Computed values

HfO4Si (Pmmm) by MACE-MPA-0+D3(BJ) (machine-learned potential) => volume 10.3 Å³ per atom; vs experiment: HfO4Si (I41/amd): volume = 10.73 Å³/atom (diffraction)
FLi3O4Se (P-43m) by HSE06+BSE => binding energy of the lowest direct exciton 2.164 eV, energy of the lowest bright exciton 5.424 eV, refractive index at 589 nm with excitons 1.741
N6Sr5Ti2 (C2/c), Sr-site Tm, site (0.16, 0.38, 0.72), multiplicity 8, Wyckoff letter f by r2SCAN with HSE06 band edges (remark: further charges may be stable) => zero phonon line (hole capture at charge 0) 2.22 eV, relaxation energy (hole capture at charge 0) 0.50 eV, mean phonon energy (hole capture at charge 0) 62 meV, lower bound on the Huang Rhys factor (hole capture at charge 0) 8.1, classical barrier to nonradiative capture (hole capture at charge 0) 1.49 eV, emission peak if radiative (hole capture at charge 0) 1.72 eV
F2H4N2Sn (C2/m) by r2SCAN+rVV10 => shear modulus 17.8 GPa, Young's modulus 47.2 GPa, Poisson ratio 0.32, density 3.79 g/cm³, hydrostatic bulk modulus 36.7 GPa, universal anisotropy index 10
Ag6TeO6 (R-3), holes by HSE06+SOC => highest power factor over relaxation time (300 K) 28 ×10¹⁰ W/(m K² s), highest power factor over relaxation time (600 K) 39 ×10¹⁰ W/(m K² s), highest power factor over relaxation time (900 K) 42 ×10¹⁰ W/(m K² s)
Au4GeP10 (R3m) by hybrid DFT (HSE06) => calculated band gap with spin-orbit coupling 0.00 eV
AlNO2Zn2 (Cmc21), Zn-site Co, chemical potentials set by the host's decomposition products by r2SCAN with HSE06 band edges (remark: further charges may be stable) => formation energy with Fermi level at valence band top (charge +2) 0.35 eV, formation energy with Fermi level at valence band top (charge +1) 0.48 eV, formation energy with Fermi level at valence band top (charge 0) 1.76 eV, formation energy with Fermi level at valence band top (charge -1) 6.00 eV
La2O12S3 (C2/c), (100) surface plane, top layer a half-occupied layer of O, then S, from the bulk band edges by hybrid DFT (HSE06) => surface electron affinity 2.85 eV
Ir8MgSc3 (P3m1) by DFT (r2SCAN) => states at the Fermi level per eV per atom of its element (Sc 3d) 0.34, states at the Fermi level per eV per atom of its element (Ir 5d) 0.42
SSe3SnZr (Cm) by PET-OMat-S+D3(BJ) (machine-learned potential) => lowest optical phonon at the zone centre (negative if imaginary) 25.12 cm⁻¹
As4FeIr3La2 (P-4m2) by DFT (r2SCAN) => plasma frequency 2.39 eV, rms Fermi velocity 3.09 ×10⁵ m/s, resistivity times mean free path 29.0 ×10⁻¹⁶ Ω m², lowest plasma frequency 1.90 eV, highest plasma frequency 2.61 eV, resistivity times mean free path along best axis 25.9 ×10⁻¹⁶ Ω m²
TiCu2Al on Si(110) by r2SCAN with HSE06 band edges (remark: this method failed its lab check) => electron barrier 0.39 eV, hole barrier 0.73 eV
B2GaSb3 (Imm2) by DFT-PBEsol => density 6.053 g/cm³, mean distance to the nearest neighbour 2.325 Å, lattice constant a 3.862 Å, lattice constant b 11.67 Å, lattice constant c 5.556 Å, mean distance from the Sb site to its first shell of neighbours 2.297 Å
Ge3PdY (Cmmm) by DFT (r2SCAN) => interband ε2 (3 eV) 15, interband ε2 (5 eV) 7.7
Ge2In2O7 (Fd-3m), O monovacancy, at (0.42, 0.12, 0.12), Wyckoff 48f, defect E_form minimized over allowed chemical potentials by r2SCAN with HSE06 band edges (remark: further charges may be stable) => formation energy with Fermi level at valence band top (charge +2) -4.63 eV, formation energy with Fermi level at valence band top (charge +1) -1.57 eV, formation energy with Fermi level at valence band top (charge 0) 1.51 eV
AuBa4Pd2 (I-42d) by DFT (r2SCAN) => states at the Fermi level 0.61 per eV per atom
Cs3Li2PuBr9 (P-3m1) by r2SCAN+rVV10 => energy above hull 17 meV/atom, cohesive energy 3.37 eV/atom, density 4.59 g/cm³, formation energy with spin-orbit coupling -1.871 eV/atom
bct BFe3 by DFT (r2SCAN) => largest atomic moment 2.65 μB, magnetisation 2.16 T, lead of parallel spins over the best other order 126 meV per magnetic atom; vs experiment: saturation magnetisation = 1.61 T (tetragonal, 298 K)
AuRh3Y2 (R-3m) by DFT (r2SCAN) => states at the Fermi level 0.76 per eV per atom
Au5MgY4 (P4/mmm) by DFT (r2SCAN) => bulk modulus 91 GPa
Ga5Al3TeSe7 (P3m1), at 3 GPa by HSE06+D3 => calculated band gap 0.92 eV
GaLiRh2 (Fm-3m) by DFT (r2SCAN) => colour CIELAB (L*) 73, colour CIELAB (a*) 8, colour CIELAB (b*) -2, colour CIELAB (C*) 8
Ca6AgAuIn4 (I4/mmm) by PET-OMat-S (machine-learned potential) (remark: doubtful: it relaxed to a cell whose proportions differ from the given one's by over 8%) => formation energy -0.51 eV per atom
P63/m Ti3Se4(10-10) on P-4m2 Ga2AsP(100) [zincblende (110)] by r2SCAN+rVV10 (remark: this method failed a lab check: work of separation) => work of separation 1.12 J/m²
Cr–ZnS(001) interface by DFT (r2SCAN) => interface energy 1.63 J/m²
Y6Sb2Te3S (C2/m) by r2SCAN+rVV10 => states at the Fermi level per eV per atom of its element (Y 4d) 0.50, states at the Fermi level per eV per atom of its element (Sb 5s) 0.004, states at the Fermi level per eV per atom of its element (Sb 5p) 0.053, states at the Fermi level per eV per atom of its element (Te 5s) 0.004, states at the Fermi level per eV per atom of its element (Te 5p) 0.057, states at the Fermi level per eV per atom of its element (S 3p) 0.028
Br4I2K2Zr (C2/m) by r2SCAN+rVV10 => energy above hull 13 meV/atom, cohesive energy 3.51 eV/atom, density 3.89 g/cm³, formation energy with spin-orbit coupling -1.656 eV/atom
As2K6Pt (R-3m) by r2SCAN+rVV10 => interband ε2 (0.5 eV) 1.2, interband ε2 (0.75 eV) 1.6, interband ε2 (1 eV) 3.0, interband ε2 (1.25 eV) 3.7, interband ε2 (1.5 eV) 7.9, interband ε2 (2 eV) 4.1
Cl6K2NaY (R-3) by HSE06+BSE => binding energy of the lowest direct exciton 2.029 eV, energy of the lowest bright exciton 5.011 eV, onset of strong absorption (10 per μm) 4.952 eV, reflectance at 589 nm 7.583 %, refractive index at 589 nm 1.760
cubic FeNi3(100)/tetragonal Zn3P2(001) stack by r2SCAN+rVV10 with HSE06 band edges (remark: this method failed a lab check: a barrier's change between two metals on one substrate) => electron barrier 1.05 eV, hole barrier 0.12 eV
Ga3AlN4 (P-43m), at 300 K by DFT (r2SCAN) => median free path (heat carriers) 360 nm, median speed (heat carriers) 4.4 km/s, median lifetime (heat carriers) 72 ps
cubic SrO(100) on top of rhombohedral Sr3P2O8(01-12) by r2SCAN+rVV10 with HSE06 band edges => valence offset (film less substrate) 2.07 eV, conduction offset (film less substrate) -0.692 eV